Formula	Symmetry	System	Theory	Remark	Result	measured
LaAsSb	P4/nmm	-	HSE12s+SOC	-	V/N 27.1 Å³/atom	-
RhCuTe4	P2/m	-0.8% uniaxial strain along [100]	GGA-PBEsol	-	lowest optical phonon frequency at Γ (imaginary shown as negative) 67.52 cm-1	-
Nb4N5/ZnO (000-1) Schottky junction	-	-	r2SCAN with HSE06 band edges	this method failed its lab check	φBn 0.23 eV; φBp 2.27 eV	-
Ca3Y2NpN6	C2/m	-	r2SCAN shifted to the HSE06 gap	-	direct absorption edge (α = 1 μm⁻¹) 2.87 eV; calculated E_onset − Eg 0.07 eV; direct absorption edge (α = 10 μm⁻¹) 3.24 eV; α at 589 nm (direct transitions only) 0.00 per μm; maximum theoretical PV efficiency for a 0.5-micrometer-thick absorber (direct absorption only) 5.5 %	-
Ti2N/Si (100) Schottky junction	-	-	r²SCAN	-	interface energy per unit area 1.45 J/m^2	-
Rb2ZrCl2I4	C2/m	+1.5% biaxial strain in the (001) plane, other dimensions held	PET-OMAD-S (machine-learned potential)	without LO-TO splitting	highest optical phonon frequency at Γ 307 cm-1	-
PdGeSe	Pca21	-	HSE	-	calculated smallest direct gap 0.60 eV	-
Fd-3m ZrW2(100) on I41md NbAs(001)	-	-	r2SCAN+rVV10	-	minimum distance across the interface d_min 2.42 Å	-
C6H4Cl3CsN2O3	P21/m	(001) surface, ending in Cl (out of HCl) over Cl, C, C, H (out of HCl) and N, from the bulk band edges	r2SCAN+rVV10	-	surface electron affinity χ 2.41 eV	-
Sr2NiPd3Sb4	P-4m2	-	r²SCAN	-	Sb 5p electron count per atom (filled states) 3.7; normalized first moment of the occupied Sb 5p projected density of states about EF -3.34 eV	-
TiSi2O6	C2/c	P on Si's site, in the growth that favours it most	r2SCAN with HSE06 band edges	-	charge-state +1 formation energy (EF at the VB maximum) -3.83 eV; charge-state 0 formation energy (EF at the VB maximum) 0.39 eV	-
Sc5Mo	Cm	-	r²SCAN	-	maximum sphere-projected spin moment 0.23 μB	-
Pd4Au4Zn	I4/mmm	-	r²SCAN	-	V/N 15.9 Å³/atom	-
TbAl2Ge2	P-3m1	-	r²SCAN	-	abs(CQ) for Ge 8.74 MHz; Ge NQR frequency ν_NQR (highest line) 1.46 MHz	-
Ga3P2Sb	I-4m2	at 1.5 GPa	GGA-PBEsol	without LO-TO splitting	highest optical phonon frequency at Γ 351 cm-1	Ga3P2Sb (alloy, F-43m): highest zone-centre phonon = 335 cm⁻¹ (film, Raman scattering)
C10H10Br2Cu2N2	P-1	-	r2SCAN+rVV10 shifted to the HSE06 gap	-	refractive index at 589 nm in a direction 29° from the a axis 1.87; n(589 nm) at 34° from the b axis 2.23; refractive index at 4° from [001] at a wavelength of 589 nm 2.75	-
ZrGeTeSe3	Cmc21	-	r2SCAN+rVV10	-	hull distance 43 meV atom⁻¹; E_coh 4.27 eV atom⁻¹; mass density 5.42 g/cm3; ΔHf (incl. SOC) -0.825 eV atom⁻¹	-
post-perovskite magnesium metagermanate	-	-	r²SCAN	-	energy separation ΔE to the next valence band 0.06 eV	-
TaSi2 (10-11) on top of Ni3Sn4 (20-1)	-	-	r2SCAN+rVV10	-	work of separation (WoS) 2.46 J/m^2; minimum distance across the interface d_min 2.17 Å; work function difference (film minus the substrate) 0.28 eV	-
W3Al8	C2/m	-	r²SCAN	-	C46 -19.0 GPa	-
TaSn	P-3m1	-	r²SCAN	-	mass density 9.37 g/cm3; energy above the lowest-energy combination of other phases 82 meV atom⁻¹; E_coh 5.58 eV atom⁻¹	-
Y2TiPd6	P6/mmm	-	HISS	doubtful	DOS near EF (about ±0.2 eV) 0.427 states/eV per atom; maximum local spin moment 1.112 μB	-
tetragonal ZrO2 (100) on top of YNiBi (110)	-	-	r2SCAN+rVV10	-	work of separation (WoS) 1.87 J/m^2; minimum distance across the interface d_min 2.05 Å; interface dipole potential step ΔV -1.36 eV	-
α-NaVO3	C2/c	-	BLYP	-	formation energy from the elements -2.50 eV atom⁻¹	formation enthalpy = -1191.6 kJ/mol (monoclinic, 298 K)
AcCdSi	Imma	-	r²SCAN	-	interband imaginary permittivity ε″ at 3 eV 15; interband imaginary permittivity ε″ at 5 eV 6.6	-
AgHgCl4	P21/c	-	r2SCAN+rVV10	-	Ag 4d electron count per atom (filled states) 9.5; mean energy of the filled silver 4d states measured from the valence band edge -3.18 eV; Hg 5d electron count per atom (filled states) 9.9; mean energy of the filled mercury 5d states measured from the valence band edge -5.56 eV; Cl 3p electron count per atom (filled states) 5.5; mean energy of the filled chlorine 3p states measured from the valence band edge -2.19 eV	-
InSeF	C2/m	hole transport	r2SCAN + SOC	-	Seebeck coefficient at 300 K and a carrier concentration of 1e+18 cm⁻³ 572 uV/K; Seebeck coefficient at 300 K and a carrier concentration of 1e+19 cm⁻³ 375 uV/K; Seebeck coefficient at 300 K and a carrier concentration of 1e+20 cm⁻³ 190 uV/K; Seebeck coefficient at 300 K and a carrier concentration of 1e+21 cm⁻³ 52 uV/K	-
K2Np2PuS6	C2/m	-	r2SCAN+rVV10	-	magnitude of ms(Np) with SOC 3.26 μB; magnitude of ms(Pu) with SOC 4.35 μB; total spin moment (SOC included) 11.59 μB per formula unit	-
CuFeF5	P-1	-	r2SCAN+U	-	hull distance 25 meV atom⁻¹; mass density 3.95 g/cm3	-
orthorhombic silicon diphosphide	Pbam	at 600 K	r2SCAN+rVV10	-	lattice component of thermal conductivity (κl) 16 W/m-K; monoisotopic lattice thermal conductivity 16 W/m-K; κL at 100 nm grain size 9.4 W/m-K; phononic thermal diffusivity 8.2 mm²/s; CV 1.90 MJ/(m³ K); anharmonic linewidth/frequency (heat-capacity-weighted, %) 0.93	-
Ba3Si5	Cmcm	-	r²SCAN	-	plasma frequency 2.17 eV; Fermi velocity vF (rms) 3.37 ×10⁵ m/s; electrical resistivity times electron MFP 37.1 ×10⁻¹⁶ Ω m²; minimum unscreened plasma frequency 1.99 eV; maximum plasma frequency 2.35 eV; best-axis ρλ 32.5 ×10⁻¹⁶ Ω m²	-
amorphous 78.6Al2O3–21.4TiO2 (mol%)	-	-	r2SCAN+rVV10	a learned potential made the glass	electronic dielectric constant 3.14; static dielectric constant (electronic + ionic) 10.5	-